Simulation summary

Within PBEsol, Ga2Al3AsSb4 in Cm, monoclinic (ε_[010] = -2%, uniaxial) is found to have a hole eff. mass (directional harmonic avg.) of 0.106 m₀, a strain energy per atom of 2.998 meV atom⁻¹ and an applied uniaxial stress (σ > 0 for tension) of -1.718 GPa.

Cd at the Ta position in ferroelectric LiTaO3 in R3c, rhombohedral (site fraction 1/8) was studied in r2SCAN+rVV10, where its calculated largest E_g near the Fermi energy equals 3.469 eV and its calculated gap between the highest occupied and lowest unoccupied levels equals 0.000 eV. Experimentally, undoped LiTaO3 (R3c) has a band gap of 4.8 eV (powder, UV-vis diffuse reflectance).